r2SCAN meta-GGA predicts that LaYO3 in P21/m has a formation energy per atom of -3.68 eV/atom.
r2SCAN meta-GGA predicts that KCoO2 in I-42d has a formation energy per atom of -1.46 eV/atom.
r2SCAN meta-GGA predicts that LaScNi2Si2 in P-3m1 has a formation energy per atom of -0.84 eV/atom.
Experiment gives IrO2 (P42/mnm) a formation enthalpy of -242 kJ/mol. HSE06 hybrid DFT predicts that rutile IrO2 has a formation energy per atom of -0.79 eV/atom.
r2SCAN meta-GGA predicts that Nb2Fe in Imma has a formation energy per atom of 0.08 eV/atom.
r2SCAN meta-GGA gives Ca4Pd3Ag2 in C2/m a formation energy per atom of -0.47 eV/atom.
r2SCAN+rVV10 gives a substitutionally disordered alloy of ZrxMo1−xS2 (x = 0.762) in P-3m1 a formation energy per atom of -1.50 eV/atom.
r2SCAN+SOC predicts that TiIrGe in P-6m2 has a formation energy per atom of -0.75 eV/atom.
Experiment gives LaSb (Fm-3m) a formation enthalpy of -261.1 kJ/mol (300 K, direct-reaction isoperibol calorimetry). vdW-DF predicts that LaSb in F-43m (remark: doubtful: it includes the strain energy of another functional's geometry) has a formation energy per atom of -0.78 eV/atom.
r2SCAN+U predicts that Rb2Ni3F8 in C2/m has a formation energy per atom of -2.51 eV/atom.
r2SCAN meta-GGA predicts that LiMn(PO4)(OH) in P-1 has a formation energy per atom of -2.17 eV/atom.
GGA-PBEsol predicts that TaNbAg3 in Cmcm has a formation energy per atom of 0.23 eV/atom.